At the r2SCANh level, tetragonal CsAuCl3 perovskite [I4/mmm] shows a volume per atom of 30.8 Å³/atom. When it is measured, the volume is 30.49 Å³/atom (diffraction).
At the r2SCAN level, BaSbO3 [R-3] shows a volume per atom of 15.3 Å³/atom.
At the PBEsol level, Pb2CSn [#40] (+1% isotropic strain within the (001) plane) shows a volume per atom of 25.5 Å³/atom.
At the r2SCAN+D3(BJ) level, Pt3PdSe8 [#166] shows a volume per atom of 22.3 Å³/atom.
According to r2SCAN, Zr2Sn [#129] has a volume per atom of 23.0 Å³/atom.
According to r2SCAN, LuCu2Ni2In [#115] has a volume per atom of 14.4 Å³/atom.
At the r2SCAN level, CsRbLi2S2 [#99] shows a volume per atom of 24.9 Å³/atom.
At the r2SCAN level, SrAu2InGa [I-4m2] shows a volume per atom of 23.3 Å³/atom.
At the PET-OMAD-S (machine-learned potential) level, MgAg2GeTe4 [#1] shows a volume per atom of 31.2 Å³/atom.
According to r2SCAN+rVV10, Sn4SeS3 [#6] has a volume per atom of 25.3 Å³/atom.
According to MACE-MPA-0 (machine-learned potential), RbKO6 [#12] (remark: doubtful: it relaxed to a cell whose proportions differ from the given one's by over 8%) has a volume per atom of 18.9 Å³/atom.
At the rVV10 level, α-oxygen (O) (initial structure: C2/m) shows a volume per atom of 17.3 Å³/atom.
At the PBEsol level, GdNi2P2 [I4/mmm] (+0.8% uniaxial strain along [100]) shows a volume per atom of 13.9 Å³/atom.
At the r2SCAN level, CoPd12Cu3 [#123] shows a volume per atom of 14.2 Å³/atom.
At the r2SCAN+rVV10 level, InPbBi [P63mc] shows a volume per atom of 30.0 Å³/atom.
According to revTPSS, Sr4PBiS [#107] has a volume per atom of 35.5 Å³/atom.